Simulation summary

- Rh2Mg2Ca (P4/mbm): r²SCAN energy above the hull (EAH) 73 meV per atom, E_coh 3.64 eV per atom, density of states at the Fermi energy 0.30 per eV per atom, bare electronic specific heat coefficient γ 3.50 mJ/(mol K²), ρ_calc 5.53 g/cc
- SnBe2Ag2S5 (Pc): PET-MAD, harmonic, on a structure that the potential relaxed and DFT didn't ω_upper/ω_lower of the lowest phonon gap (MLIP, 1 if none) 1.11, MLIP zero-point energy E_ZPE 46.1 meV per atom, vibrational entropy at 298 K from a machine-learning potential 296 J/(mol K)
- InSrGe (P6_3/mmc): r²SCAN energy above the hull (EAH) 15 meV per atom, E_coh 3.27 eV per atom, density of states at the Fermi energy 0.26 per eV per atom, bare electronic specific heat coefficient γ 1.83 mJ/(mol K²), ρ_calc 5.40 g/cc
- Ag2Te2Se3 (P-1): r2SCAN+rVV10 energy above the hull (EAH) 93 meV per atom, E_coh 2.75 eV per atom, density of states at the Fermi energy 0.34 per eV per atom, bare electronic specific heat coefficient γ 5.60 mJ/(mol K²), ρ_calc 6.63 g/cc, formation energy with SOC 0.024 eV per atom
- CuKTe (P6_3/mmc): PET-OMAD-S (machine-learned potential) wavenumber of the lowest-lying optical phonon at the Brillouin zone centre (negative if imaginary) 39.34 cm^-1, α_V/3 (300 K) 24.90 ×10⁻⁶ K⁻¹, linear thermal expansion coefficient perpendicular to the c axis at 300 K 11.52 ×10⁻⁶ K⁻¹, linear expansion coefficient α_∥c at 300 K 51.66 ×10⁻⁶ K⁻¹, macroscopic Grüneisen parameter at 300 K 1.361, constant-pressure heat capacity at 300 K 75.03 J/(mol K)
- a-Ga2O3-SnO2-ZnO (molar ratio 27.4:51:21.7): r2SCAN+rVV10 (remark: a learned potential made the glass) S_vib at T = 300 K 2.39 k_B per atom, zero-point energy 68.4 meV per atom
- ordered Mg0.625Zn0.375 (C2/m): r²SCAN energy above the hull (EAH) 45 meV per atom, E_coh 1.67 eV per atom, density of states at the Fermi energy 0.34 per eV per atom, bare electronic specific heat coefficient γ 0.80 mJ/(mol K²), ρ_calc 3.48 g/cc
- Ni3Te2 (P2_1/m): r²SCAN vibrational entropy at 50 K 21.0 J/(mol K), vibrational entropy at 100 K 66.5 J/(mol K), vibrational entropy at 200 K 137.5 J/(mol K), vibrational entropy at 298 K 184.0 J/(mol K), vibrational entropy at 600 K 269.0 J/(mol K), vibrational entropy at 1000 K 332.0 J/(mol K)
- Zn2SiO4-III (Pnma): r2SCAN+rVV10, harmonic, at constant volume constant-volume heat capacity at 298 K (r2SCAN, harmonic approximation) 121.8 J/(mol K); vs experimental value: Zn2SiO4 (phenakite type, R-3): heat capacity = 123.4 J/(mol K)
- Ti2CP (P6_3/mmc): r²SCAN energy above the hull (EAH) 20 meV per atom, E_coh 6.22 eV per atom, density of states at the Fermi energy 0.61 per eV per atom, bare electronic specific heat coefficient γ 5.72 mJ/(mol K²), ρ_calc 4.57 g/cc
- Al7Mn5Zr (Cm): r²SCAN energy above the hull (EAH) 87 meV per atom, E_coh 3.92 eV per atom, density of states at the Fermi energy 0.56 per eV per atom, bare electronic specific heat coefficient γ 17.3 mJ/(mol K²), ρ_calc 4.75 g/cc
- ZrLuBa2HO5 (Pmma): r2SCAN, harmonic, at constant volume constant-volume heat capacity at 298 K (r2SCAN, harmonic approximation) 200 J/(mol K)
- Al3InP4 (Cm): PET-OMAD-S (machine-learned potential) α_V/3 (300 K) 2.905 ×10⁻⁶ K⁻¹, macroscopic Grüneisen parameter at 300 K 0.415, constant-pressure heat capacity at 300 K 170.24 J/(mol K), S_298.15 197.68 J/(mol K)
- ordered GaSb0.125As0.875 (F-43m): r²SCAN vibrational entropy at 50 K 7.4 J/(mol K), vibrational entropy at 100 K 22.4 J/(mol K), vibrational entropy at 200 K 48.2 J/(mol K), vibrational entropy at 298 K 66.0 J/(mol K), vibrational entropy at 600 K 99.6 J/(mol K), vibrational entropy at 1000 K 124.8 J/(mol K)
- Ir8Fe (110) surface (I4/mmm), d_slab = 11.4 Å: PBEsol+DMFT electronic specific heat coefficient C_el/T 31.122 mJ/(mol K²)
- AlTiAu2 (Fm-3m), with the lattice vectors of Zr2TiAl: PBEsol+DMFT electronic specific heat coefficient C_el/T 6.500 mJ/(mol K²)
- Os4Ni5 (I4/mmm): PBEsol+DMFT electronic specific heat coefficient C_el/T 25.218 mJ/(mol K²)
- K3B6O10Cl (R3m): r²SCAN vibrational entropy at 50 K 30 J/(mol K), vibrational entropy at 100 K 100 J/(mol K), vibrational entropy at 200 K 220 J/(mol K), vibrational entropy at 298 K 322 J/(mol K), vibrational entropy at 600 K 568 J/(mol K), vibrational entropy at 1000 K 790 J/(mol K)
- Ga3CoY2 (Cm), with the lattice vectors of Y2CoSn3: PBEsol+DMFT electronic specific heat coefficient C_el/T 15.888 mJ/(mol K²)
- L12 Co3Ta (311) surface (Pm-3m), d_slab = 4.3 Å: PBEsol+DMFT electronic specific heat coefficient C_el/T 26.472 mJ/(mol K²)
- a-Se44Ge36As20: r2SCAN+rVV10 (remark: a learned potential made the glass) S_vib at T = 300 K 4.67 k_B per atom, zero-point energy 28.1 meV per atom
- dreyerite (VBiO4): PET-OMAD-S (machine-learned potential) α_V/3 (300 K) 8.392 ×10⁻⁶ K⁻¹, linear thermal expansion coefficient perpendicular to the c axis at 300 K 6.230 ×10⁻⁶ K⁻¹, linear expansion coefficient α_∥c at 300 K 12.71 ×10⁻⁶ K⁻¹, macroscopic Grüneisen parameter at 300 K 1.256, constant-pressure heat capacity at 300 K 118.14 J/(mol K), S_298.15 145.92 J/(mol K); vs experimental value: VBiO4 (monoclinic, C2/c): linear thermal expansion coefficient = 4.664 10⁻⁶/K (ceramic, 298 to 508 K, dilatometry)
- a-Se63As37: r2SCAN+rVV10 (remark: a learned potential made the glass) S_vib at T = 300 K 5.09 k_B per atom, zero-point energy 26.0 meV per atom
- ZnLaPO (R-3m): r²SCAN vibrational entropy at 50 K 9.2 J/(mol K), vibrational entropy at 100 K 34.0 J/(mol K), vibrational entropy at 200 K 79.6 J/(mol K), vibrational entropy at 298 K 113.6 J/(mol K), vibrational entropy at 600 K 179.2 J/(mol K), vibrational entropy at 1000 K 229.2 J/(mol K)
- a-Ga2O3-In2O3-GeO2-SnO2 (molar ratio 32:24.2:23.4:20.3): r2SCAN+rVV10 (remark: a learned potential made the glass) S_vib at T = 300 K 2.41 k_B per atom, zero-point energy 69.0 meV per atom
- Ni5LaGe3 (Cmcm): r²SCAN energy above the hull (EAH) 0.0 meV per atom, E_coh 4.83 eV per atom, density of states at the Fermi energy 0.54 per eV per atom, bare electronic specific heat coefficient γ 11.34 mJ/(mol K²), ρ_calc 8.08 g/cc
- Y8Pt3PTe4 (R-3m): r2SCAN+rVV10 energy above the hull (EAH) 84 meV per atom, E_coh 5.65 eV per atom, density of states at the Fermi energy 0.73 per eV per atom, bare electronic specific heat coefficient γ 27.7 mJ/(mol K²), ρ_calc 7.17 g/cc, formation energy with SOC -1.478 eV per atom
- Zn5CoZr (P4/mmm), -2.4% (001) biaxial strain: PBEsol+DMFT electronic specific heat coefficient C_el/T 14.777 mJ/(mol K²)
- RhPdIn2 (P4/mmm): r²SCAN energy above the hull (EAH) 17 meV per atom, E_coh 4.11 eV per atom, density of states at the Fermi energy 0.49 per eV per atom, bare electronic specific heat coefficient γ 4.60 mJ/(mol K²), ρ_calc 10.75 g/cc
- Y2Fe17 (R-3m): PBEsol+DMFT electronic specific heat coefficient C_el/T 306.3 mJ/(mol K²)
- PtPdFe2Te8 (C2/m): PBEsol+DMFT electronic specific heat coefficient C_el/T 46.26 mJ/(mol K²)
- Cu4Ni5 (I4/mmm): PBEsol+DMFT electronic specific heat coefficient C_el/T 45.729 mJ/(mol K²)